{"formula": "erbium orthovanadate", "sg": "I41/amd, No. 141", "xc": "r²SCAN", "bulk modulus B [GPa]": 150, "expt.": "bulk modulus = 134 GPa (single crystal, single-crystal XRD in helium)"}
{"formula": "intermetallic La5Al", "sg": "C2/m, No. 12", "xc": "r²SCAN", "bulk modulus B [GPa]": 25}
{"formula": "Mg2GeSiAs4", "sg": "I-4, No. 82", "xc": "GGA-PBEsol", "bulk modulus B [GPa]": 60}
{"formula": "FeCoB", "sg": "Fmmm", "xc": "r²SCAN", "bulk modulus B [GPa]": 264}
{"formula": "LaScPd2", "sg": "P4/mmm", "xc": "r²SCAN", "bulk modulus B [GPa]": 91}
{"formula": "zirconium tin silicide (Zr5SnSi2)", "sg": "I4/mcm, No. 140", "xc": "r²SCAN", "bulk modulus B [GPa]": 123}
{"formula": "intermetallic Ca2Au7Al3", "sg": "P2/m, No. 10", "xc": "r²SCAN", "bulk modulus B [GPa]": 102}
{"formula": "Mn4CoZnN2", "sg": "P-6m2", "xc": "r²SCAN", "bulk modulus B [GPa]": 125}
{"formula": "intermetallic ScMgZr", "sg": "I4mm, No. 107", "xc": "r²SCAN", "bulk modulus B [GPa]": 60}
{"formula": "Ba13Sn8Si6As22", "sg": "I-42m, No. 121", "xc": "r2SCAN+rVV10", "bulk modulus B [GPa]": 38}
{"formula": "titanium vanadium oxide (TiVO4)", "sg": "C2/m, No. 12", "xc": "r2SCAN+U", "bulk modulus B [GPa]": 177}
{"formula": "Hf2ZnSi", "sg": "P21/m", "xc": "r²SCAN", "bulk modulus B [GPa]": 143}
{"formula": "barium calcium oxide (BaCa2O3)", "sg": "Immm, No. 71", "xc": "LDA", "bulk modulus B [GPa]": 105}
{"formula": "barium zirconium titanium oxide (Ba2ZrTiO6)", "sg": "Fm-3m, No. 225", "xc": "r²SCAN", "bulk modulus B [GPa]": 172}
{"formula": "intermetallic Co4Cu5", "sg": "I4/mmm, No. 139", "xc": "EAM (force field)", "bulk modulus B [GPa]": 134}
{"formula": "intermetallic YTc2", "sg": "Fd-3m, No. 227", "xc": "r²SCAN", "bulk modulus B [GPa]": 176}